AuGe13Si17P (Pm) / HSE06 hybrid DFT / computed E_gap 0.00 eV
PrZn2PN4 (I-42m) / HSE06 hybrid DFT (remark: 4f levels left out) / computed E_gap 3.44 eV
BaCdSb2 (Pnma) / HSE06 with spin-orbit coupling / computed E_gap 0.11 eV
La2PtCu (Amm2), -3.6% biaxial strain parallel to (100) / DFT (PBEsol) / computed E_gap 0.00 eV
Ag3TeO3F3 (R3) / GW (G₀W₀@r²SCAN) / computed E_gap 1.78 eV
cadmoselite (cadmium selenide) / G0W0 with spin-orbit coupling / computed E_gap 1.71 eV; vs experiment: band gap = 1.7 eV (hexagonal)
Hf2S (P63/mmc) / r²SCAN+SOC / computed E_gap 0.00 eV
SbAsO4 (P21/m) / GW (G₀W₀@r²SCAN) / computed E_gap 5.65 eV
tetragonal germanium oxide, start: r²SCAN / GW (G₀W₀@r²SCAN) / computed E_gap 4.49 eV; vs experiment: band gap = 4.68 eV (rutile, 10 K, optical absorption)
BaPtSi3 (I4mm) / HSE06 hybrid DFT / computed E_gap 0.00 eV; vs experiment: band gap = 0 eV (a metal, no gap)
Mg7ZnSi4 (P-43m) / DFT (PBEsol) / computed E_gap 0.00 eV
DyNpPo4 (Imm2) / r²SCAN+rVV10 (remark: 4f levels left out) / computed E_gap 0.00 eV